Simulation summary

Compound	Space group	System	Method	Result	expt.
La₂YMn₃P₃O₃	Cmme, no. 67	u: 6.0, double counting: following, kelvin: 600	PBEsol+DMFT at 600 K with U = 6 eV, paramagnetic	theoretical paramagnetic-phase band gap from dynamical mean-field theory 0.6 eV; largest long-lived local moment of the paramagnet along a single axis from dynamical mean-field theory 4.3 Bohr magnetons; largest equal-time local moment ⟨m_z²⟩^(1/2) from dynamical mean-field theory (DMFT) 4.38 Bohr magnetons	-
V<sub>5</sub>S<sub>4</sub>	I4/m	double counting: fixed, kelvin: 600	PBEsol+DMFT at 600 K with a fixed double counting, paramagnetic	theoretical paramagnetic-phase band gap from dynamical mean-field theory 0.0 eV; mass enhancement m*/m from DFT+DMFT 1.3; Sommerfeld coefficient γ per formula unit from DMFT 18.8 mJ/(mol K²); largest long-lived local moment of the paramagnet along a single axis from dynamical mean-field theory 0.2 Bohr magnetons; largest equal-time local moment ⟨m_z²⟩^(1/2) from dynamical mean-field theory (DMFT) 1.86 Bohr magnetons	-
BeMnF<sub>4</sub>	I4<sub>1</sub>/amd	u: 7.3, double counting: following, kelvin: 600	PBEsol+DMFT at 600 K with U = 7.3 eV, paramagnetic	theoretical paramagnetic-phase band gap from dynamical mean-field theory 7.9 eV; largest long-lived local moment of the paramagnet along a single axis from dynamical mean-field theory 4.9 Bohr magnetons; largest equal-time local moment ⟨m_z²⟩^(1/2) from dynamical mean-field theory (DMFT) 4.94 Bohr magnetons	-
Ti<sub>2</sub>MnCu	P4/mmm	double counting: fixed, kelvin: 600	PBEsol+DMFT at 600 K with a fixed double counting, paramagnetic	theoretical paramagnetic-phase band gap from dynamical mean-field theory 0.0 eV; mass enhancement m*/m from DFT+DMFT 1.2; Sommerfeld coefficient γ per formula unit from DMFT 9.1 mJ/(mol K²); largest long-lived local moment of the paramagnet along a single axis from dynamical mean-field theory 0.1 Bohr magnetons; largest equal-time local moment ⟨m_z²⟩^(1/2) from dynamical mean-field theory (DMFT) 1.82 Bohr magnetons	-
CoNi	R-3m	double counting: fixed, kelvin: 600	PBEsol+DMFT at 600 K with a fixed double counting, paramagnetic	theoretical paramagnetic-phase band gap from dynamical mean-field theory 0.0 eV; mass enhancement m*/m from DFT+DMFT 2.1; Sommerfeld coefficient γ per formula unit from DMFT 31.7 mJ/(mol K²); largest long-lived local moment of the paramagnet along a single axis from dynamical mean-field theory 0.9 Bohr magnetons; largest equal-time local moment ⟨m_z²⟩^(1/2) from dynamical mean-field theory (DMFT) 1.65 Bohr magnetons	-
Ni<sub>4</sub>Zn	I4/m	u: 6.7, double counting: fixed, kelvin: 600	PBEsol+DMFT at 600 K with U = 6.7 eV and a fixed double counting, paramagnetic	theoretical paramagnetic-phase band gap from dynamical mean-field theory 0.0 eV; mass enhancement m*/m from DFT+DMFT 1.7; Sommerfeld coefficient γ per formula unit from DMFT 47.2 mJ/(mol K²); largest long-lived local moment of the paramagnet along a single axis from dynamical mean-field theory 0.2 Bohr magnetons; largest equal-time local moment ⟨m_z²⟩^(1/2) from dynamical mean-field theory (DMFT) 1.00 Bohr magnetons	-
alpha-Cr<sub>2</sub>O<sub>3</sub>	-	double counting: following, kelvin: 600	PBEsol+DMFT at 600 K, paramagnetic	theoretical paramagnetic-phase band gap from dynamical mean-field theory 2.3 eV; largest long-lived local moment of the paramagnet along a single axis from dynamical mean-field theory 2.9 Bohr magnetons; largest equal-time local moment ⟨m_z²⟩^(1/2) from dynamical mean-field theory (DMFT) 3.04 Bohr magnetons	Cr2O3 (eskolaite, R-3c): band gap = 3.5 eV
LaTiO<sub>3</sub>	Imma	double counting: following, kelvin: 600	PBEsol+DMFT at 600 K, paramagnetic	theoretical paramagnetic-phase band gap from dynamical mean-field theory 0.0 eV; mass enhancement m*/m from DFT+DMFT 2.3; Sommerfeld coefficient γ per formula unit from DMFT 15.2 mJ/(mol K²); largest long-lived local moment of the paramagnet along a single axis from dynamical mean-field theory 0.6 Bohr magnetons; largest equal-time local moment ⟨m_z²⟩^(1/2) from dynamical mean-field theory (DMFT) 1.34 Bohr magnetons	LaTiO3 (orthorhombic perovskite, Pbnm, Pnma): band gap = 0.2 eV
Fe1 O7 Sn1 Y2	Imma, no. 74	double counting: following, kelvin: 1200	PBEsol+DMFT at 1200 K, paramagnetic	theoretical paramagnetic-phase band gap from dynamical mean-field theory 0.0 eV; largest long-lived local moment of the paramagnet along a single axis from dynamical mean-field theory 3.8 Bohr magnetons; largest equal-time local moment ⟨m_z²⟩^(1/2) from dynamical mean-field theory (DMFT) 3.98 Bohr magnetons	-
FeCrO<sub>3</sub>	R-3	double counting: following, kelvin: 600	PBEsol+DMFT at 600 K, paramagnetic	theoretical paramagnetic-phase band gap from dynamical mean-field theory 2.3 eV; largest long-lived local moment of the paramagnet along a single axis from dynamical mean-field theory 4.7 Bohr magnetons; largest equal-time local moment ⟨m_z²⟩^(1/2) from dynamical mean-field theory (DMFT) 4.76 Bohr magnetons	FeCrO3 (alloy, R-3c): band gap = 1.67 eV (diffuse reflectance at room temperature)
LaMnGa3	I-4m2	double counting: fixed, kelvin: 600	PBEsol+DMFT at 600 K with a fixed double counting, paramagnetic	theoretical paramagnetic-phase band gap from dynamical mean-field theory 0.0 eV; largest long-lived local moment of the paramagnet along a single axis from dynamical mean-field theory 3.5 Bohr magnetons; largest equal-time local moment ⟨m_z²⟩^(1/2) from dynamical mean-field theory (DMFT) 3.68 Bohr magnetons	-
Co2TiGe	Fm-3m	double counting: fixed, kelvin: 600	PBEsol+DMFT at 600 K with a fixed double counting, paramagnetic	theoretical paramagnetic-phase band gap from dynamical mean-field theory 0.0 eV; mass enhancement m*/m from DFT+DMFT 1.9; Sommerfeld coefficient γ per formula unit from DMFT 25.3 mJ/(mol K²); largest long-lived local moment of the paramagnet along a single axis from dynamical mean-field theory 0.5 Bohr magnetons; largest equal-time local moment ⟨m_z²⟩^(1/2) from dynamical mean-field theory (DMFT) 1.57 Bohr magnetons	-